Compound  Space group  System  Method  Remark  Result  measured
SnGa4Se7  Pc, monoclinic  uniaxial strain ε = -0.5% along [001]  GLLB-SC  -  calculated minimum vertical band gap 2.841 eV  unstrained SnGa4Se7 (monoclinic, Pc): band gap 2.55 eV (single crystal)
KNi4Se4  Cmmm, orthorhombic  double counting: fixed, kelvin: 600  PBEsol+DMFT at 600 K with a fixed double counting, paramagnetic  -  Eg (DMFT, paramagnetic) 0.0 eV; correlation-induced mass enhancement calculated with DMFT 1.6; DMFT Sommerfeld coefficient per mole of formula units 47.9 mJ/(mol K²); largest screened local moment along one axis from paramagnetic DMFT 0.3 μB; maximum DMFT instantaneous local moment √⟨m_z²⟩ 1.08 μB  -
chalcopyrite CuGaSe2  -  -  DD-r²SCANH with spin-orbit coupling  -  calculated bandgap energy 1.20 eV  band gap 1.63 eV
chalcopyrite Ga2PAs  -  -  PET-OMAD-S (machine-learned potential)  -  elastic constant C44 54.35 GPa; Poisson's ratio (Voigt–Reuss–Hill average) 0.256; empirically predicted hardness HV 6.259 GPa; isotropic aggregate VP 5.144 km/s; polycrystalline transverse sound velocity 2.948 km/s; Debye temperature (elastic) 351.4 K  -
CaAu5  F-43m  -  DFT-r2SCAN  -  density of states within about 0.2 eV of the Fermi energy 0.308 states/eV per atom  -
BN  Cmme, orthorhombic  -  DFT-HSE06  -  calculated direct band gap 4.36 eV  BN (hexagonal (h-BN), P63/mmc): smallest direct gap 6.4 eV (film, 300 K, photocurrent spectroscopy)
NbRuAs  P-62m, hexagonal  -  DFT-PBEsol  -  net spin moment 0.00 μB/atom  -
zinc-blende AlSb  -  -  DFT-HSE06  -  calculated bandgap energy 1.78 eV  band gap 1.63 eV (300 K)
PdPtTe4  P2/m  -  r²SCAN+rVV10, for the best-conducting or the mean polarisation  above a zero of ε1 at 5.18 eV that is too damped to count  lowest plasmon resonance energy (max-conductivity or avg. polarization) 19.14 eV  -
La3BiN  Pm-3m, cubic  -  isotropic Eliashberg theory in PBEsol  -  superconducting transition temperature from isotropic Eliashberg theory 4.2 K  -
W3Re2B4C3  P3m1  -  DFT-r2SCAN  -  reflectance at a wavelength of 58.4 nm from time-dependent density functional theory 44.4 %; reflectance at a wavelength of 30.4 nm from time-dependent density functional theory 0.62 %; absorption length at 30.4 nm (TDDFT) 24.4 nm  -
Sr2AgAuP2  Pmma, orthorhombic  -  HSE06 with spin-orbit coupling  -  calculated bandgap energy 0.33 eV  -
Hg2UO4  P2/m, monoclinic  -  DFT-HSE06  -  calculated bandgap energy 2.55 eV  -
Be2CoO3  Cc, monoclinic  -  DFT-r2SCAN  -  net spin moment 0.00 μB/atom  -
Sc2NCl2  R-3m, rhombohedral  -  rev-vdW-DF2  -  calculated Eg (freestanding monolayer) 0.00 eV  -
Hg3VO2F6  R-3m, rhombohedral  -  r²SCAN+U+rVV10  -  volume 14.0 Å3/atom  -
diamond-cubic Ge  -  -1.5% (001) biaxial strain  LAK  -  calculated minimum vertical band gap 0.312 eV  -
matlockite (PbFCl)  P4/nmm  (100) surface, 6.1 Å film  DFT (LDA)  doubtful: it includes the strain energy of another functional's geometry  surface energy σ 0.53 J/m²  -
cubic double perovskite Ba2NaOsO6  -  Cs_Ba defect, substitution level 1/8  DFT-r2SCAN  doubtful  density of states within about 0.4 eV of the Fermi energy 0.303 states/eV per atom; spin polarization ratio near the Fermi energy 70.28 %; net magnetic moment of the simulation cell (spin only) 2.908 μB  -
cristobalite-like BPO4  -  under biaxial strain of +1.5% in the (001) plane, other dimensions fixed  PET-OMat-S (machine-learned potential)  -  E_strained − E_unstrained 1.720 meV/atom; average in-plane stress (σxx + σyy)/2 (tensile > 0) 1.623 GPa  -
TiRhAl  Pnma, orthorhombic  -  DFT-r2SCAN  -  net spin moment 0.14 μB/atom  -
FeScO2(OH)2  Cc, monoclinic  double counting: following, kelvin: 600  PBEsol+DMFT at 600 K  -  proportion of states on the magnetic ions at the poorer edge of the DMFT band gap, defined as 0 if the gap is absent or set by a broad band 41 %  -
SrLiP  P63/mmc  -  DFT-r2SCAN  -  calculated minimum vertical band gap 1.873 eV  -
CsInBr3  P21/c, monoclinic  -  DFT-HSE06  -  calculated direct band gap 3.93 eV  -
CrB-type SrGe  -  -  phonons alone in r²SCAN, at 300 K  -  mean free path of conduction electrons at 300 K with the r2SCAN meta-GGA 11.6 nm  -
K2LiVF6  Fm-3m, cubic  -  PET-OMat  -  temperature derivative of pressure at constant volume and 300 K from a machine-learned interatomic potential 5.22 MPa/K  -
KCu4S3  P4/mmm, tetragonal  wavelength: 2480, thickness: 10  DFT-r2SCAN  -  a* (+ red, − green) -7; b* 2; chroma in the L*a*b* color space 7; solar absorption efficiency of a flat surface 75 %; light transmittance τv of a layer of thickness 10 nm under daylight illumination 76 %; width of the photon-energy interval showing hyperbolic behaviour 0.00 eV  -
TiVF6  P312, trigonal  -  r²SCAN+U  -  ρ 3.58 g cm⁻³; E_compound − E_competing phases 18 meV/atom  -
LiMgPdSn-type MnFeCoSi  -  -  DFT-r2SCAN  -  ρ 7.63 g cm⁻³; E_compound − E_competing phases 71 meV/atom; cohesive energy 4.63 eV per atom; DOS(EF) 0.30 per eV per atom  -
RuIrSb2  P21/m  -  r²SCAN+rVV10  -  calculated bandgap energy 0.00 eV  -
Pb3Se2Br2  R-3m, rhombohedral  -  a calculation of effective masses (r²SCAN on HSE06+D3's structure, without spin-orbit coupling)  -  average effective mass of holes 0.42 m₀; electron DOS mass 0.33 m₀; effective electron mass mn* in the direction of lowest mass 0.20 m₀; maximum directional electron effective mass 1.17 m₀; energy separation to the next conduction band at the CBM 1.36 eV; hole DOS mass 0.43 m₀  -
BaAlSi  P213, cubic  -  DFT-r2SCAN  -  maximum local magnetic moment 0.07 μB; μ_0M_s 0.00 T; modulus of the electron spin polarization P(EF) 0.0 %; energy advantage of parallel spin alignment over the best alternative arrangement -13 meV per magnetic atom  -